PBE run on InAlO₃ (R3m, rhombohedral), -2.4% biaxial strain in the (0001) plane (remark: doubtful) finished: hole mass (harmonic mean over directions) = 1.428 m_e
r²SCAN+U run on Li₄Fe₃F₁₂ (R3̄, rhombohedral), element: Li finished: mean binding energy of the Li = 5.94 eV per atom, mean voltage for removing all the Li = 5.94 V, swelling with the Li, against the emptied crystal = 0.2 %, energy above rivals with all the Li removed = 66 meV per atom, specific energy as a cathode for Li = 1504 Wh/kg
PBE+rVV10L run on rock-salt LaP (Fm-3m), at 2 GPa finished: volume = 26.7 Å³ per atom [lab value: LaP (Fm-3m) at ambient pressure: volume 27.34 Å³/atom (diffraction)]
r2SCAN run on La₃GaBr₃ (Pm3̄m, cubic) finished: plasma energy in r2SCAN = 2.37 eV, resistivity at 300 K of a square wire 8 nm wide in r2SCAN = 93.0 μΩ cm, phonon-limited resistivity at 77 K by Ziman's formula in r2SCAN = 6.54 μΩ cm, rise of the phonon-limited resistivity with temperature at 300 K in r2SCAN = 0.35 % per K, Drude lifetime of the electrons at 300 K in r2SCAN = 24.8 fs, ratio of the highest to the lowest resistivity by direction in r2SCAN = 1
r2SCAN run on Li₂PdAu (Fm3̄m, cubic) finished: net moment = 0.00 μB per atom
HSE06 run on CsSc₅S₈ (C2/m, monoclinic) finished: calculated least direct gap = 2.71 eV
HSE06+D3 run on NaCdAs (Pnma, orthorhombic) finished: calculated least direct gap = 0.42 eV, density = 5.49 g/cm³, energy above competing phases = -135 meV/atom
r²SCAN+rVV10 run on SrSnN₂ (R3̄m, rhombohedral) finished: volume = 14.3 Å³ per atom
rev-vdW-DF2 run on Ba₂Ni₅Ge₄ (C2/m, monoclinic) finished: density of states within about 0.4 eV of the Fermi level = 0.595 states/eV per atom
PBE run on MgZnO₂ (P6̄m2, hexagonal), +2% uniaxial strain along [1-100] finished: volume = 11.6 Å³ per atom
PBEsol run on A15 V3Ir (Pm-3n) finished: resistivity at 300 K = 23.9 μΩ cm
rev-vdW-DF2 run on Te₈IBr (P1, triclinic) finished: density = 5.94 g/cm³, energy above competing phases = 30 meV/atom
r²SCAN+rVV10 run on Li₂Al₂SeSCl₄ (P2/c, monoclinic) finished: density = 2.32 g/cm³, energy above competing phases = 15 meV/atom, cohesive energy = 3.89 eV/atom
r2SCAN run on GdFe₄Ga₂Al₆ (Immm, orthorhombic) finished: energy above competing phases = 17 meV/atom, states at Fermi level = 0.50 per eV per atom
PBEsol run on CaBr₂ (Fm3̄m, cubic) finished: energy of formation = -2.13 eV per atom [lab value: CaBr2 (Pnnm): formation enthalpy -161.3 kcal/mol]
r²SCAN+rVV10 run on 2H-GaAs finished: net moment = 0.00 μB per atom
r2SCAN run on SrZn(SCN)₄ (C2, monoclinic) finished: net moment = 0.00 μB per atom
r²SCAN+rVV10 run on GeSe (R3̄m, rhombohedral) finished: net moment = 0.00 μB per atom
PBEsol run on ZrScRu₂ (P4/mmm, tetragonal) finished: density = 8.600 g/cm³, mean distance to the nearest neighbour = 2.768 Å, mean distance from Zr to its 8 nearest neighbours = 2.768 Å, mean distance from Sc to its 8 nearest neighbours = 2.768 Å
r2SCAN run on FeP₄ (P2₁/c, monoclinic) finished: static permittivity = 21.7
LDA run on ZrAg₂Zn (Fm3̄m, cubic) finished: lowest optical phonon at the zone centre (negative if imaginary) = 117.2 cm⁻¹
r2SCAN run on LuSbO₄ (C2/c, monoclinic) finished: density = 8.34 g/cm³, energy above competing phases = 43 meV/atom, cohesive energy = 5.60 eV/atom
r2SCAN run on Na2SbO(PO4) (P4/nmm) finished: density = 3.63 g/cm³, cohesive energy = 4.56 eV/atom
SevenNet-0+D3(BJ) (machine-learned potential) run on MoSeTe (R3m, rhombohedral), free-standing 2D crystal, 4 layers finished: cleavage energy = 0.58 J/m²
r²SCAN+U run on RbAgMnF6 (F-43m) finished: density = 4.08 g/cm³
MACE-MPA-0 (machine-learned potential) run on Cu₄PAs (P4mm, tetragonal) finished: shear modulus (Hill average) = 25.56 GPa, Young's modulus (Hill average) = 71.60 GPa, elastic constant C11 = 166.2 GPa, elastic constant C12 = 87.29 GPa, elastic constant C13 = 97.26 GPa, elastic constant C33 = 188.1 GPa
AM05 run on hcp Y (P6₃/mmc, hexagonal) finished: density of states within about 0.2 eV of the Fermi level = 1.939 states/eV per atom
r²SCAN+rVV10 run on Au2O3 (Fdd2) finished: shear modulus = 46 GPa, Young's modulus = 122 GPa
r²SCAN+rVV10 run on Co3Si2O5(OH)4 (P31m) finished: energy of formation = -1.77 eV per atom
r2SCAN run on Ni₆IrCu (I4₁/amd, tetragonal) finished: largest atomic moment = 0.75 μB, magnetisation = 0.60 T, size of the spin polarisation at Fermi level = 62 %, lead of parallel spins over the best other order = 31 meV per magnetic atom
r²SCAN+D4 run on HgCd₂Cl₆ (P1̄, triclinic) finished: holes' least distance to the next band, among the states near their edge = 0.11 eV, hole mass in the lightest direction = 1.28 mₑ, hole mass in the heaviest direction = 14.48 mₑ, holes' distance to the next band at their edge = 0.26 eV
LDA run on CdGa2Se4 (I-4), on the lattice of CdGa2S4 finished: mean electron mass = 0.13 electron masses [lab value: unstrained CdGa2Se4 (I-4): electron mass 0.14 m_e (single crystal, 13 K, analysis of measured exciton spectra)]